First-principles data

r2SCAN run on NiSeO₃ (nickel selenite) [Pnma] finished: highest magnetic moment on any atom = 1.64 μ_B, spontaneous magnetization = 0.00 T, energy advantage of parallel spin alignment over the best alternative arrangement = -33 meV per magnetic atom [observed: ordered moment 2.11 μB (perovskite, for Ni, 2.3 K, neutron powder diffraction)]
GW (G0W0@PBE) run on rhombohedral GeSe [R3m] (remark: doubtful: the step to a band edge, which was taken from another method's bands, may not hold here) finished: computed direct band gap = 0.242 eV [observed: GeSe (orthorhombic layered, Pnma): smallest direct gap 1.21 eV (300 K, photoreflectance)]
r2SCAN run on BaFeH₈ [Amm2] finished: total magnetic moment per atom = 0.00 μB per atom
r2SCAN run on LaCoPO (lanthanum cobalt oxyphosphide) [P4/nmm] (remark: the magnetic order is undecided) finished: highest magnetic moment on any atom = 0.63 μ_B, spontaneous magnetization = 0.10 T, absolute value of the spin polarization at E_F = 35 %, energy advantage of parallel spin alignment over the best alternative arrangement = 0.0 meV per magnetic atom [observed: ordered moment 0.295 μB (powder, for Co, dc magnetisation in the ferromagnetic phase), saturation moment per atom 0.075 μB (1111-type tetragonal, powder, 5 K, SQUID dc magnetization)]
PBE run on full-Heusler Fe₂TiSi finished: atomic volume = 11.5 A^3/atom
PET-MAD-S 1.6 (machine-learned potential) run on WIrGe₂ [Fm3̄m] finished: formation energy = 0.21 eV per atom
r²SCAN+rVV10 run on β-manganese dioxide finished: highest magnetic moment on any atom = 2.38 μ_B, spontaneous magnetization = 0.00 T, energy advantage of parallel spin alignment over the best alternative arrangement = -59.6 meV per magnetic atom [observed: ordered moment 2.34 μB (for Mn)]
r²SCAN+U run on Cs₂NaTiF₆ [C2/m] finished: formation energy = -3.36 eV per atom
PBEsol run on half-Heusler titanium cobalt antimonide, biaxially strained by +2.4% in the (001) plane, cell otherwise fixed (remark: doubtful) finished: effective mass of electrons = 2.27 m_e
PBE+D3(BJ) run on MgSiN₂ (magnesium silicon nitride) [R3̄m] finished: computed VBM–CBM gap = 4.18 eV [observed: MgSiN2 (wurtzite-type superstructure, orthorhombic, Pna21): band gap 5.6 eV (powder, X-ray absorption and emission spectroscopy)]
r²SCAN+rVV10 run on Na₂SrCl₄ [Pbam] finished: formation energy = -2.41 eV per atom
r2SCAN run on ZnBe₂O₃ [Cmc2₁] finished: mass density = 4.40 g/cc, E_hull (compound itself excluded from the hull) = 61 meV/atom, E_coh per atom = 5.40 eV per atom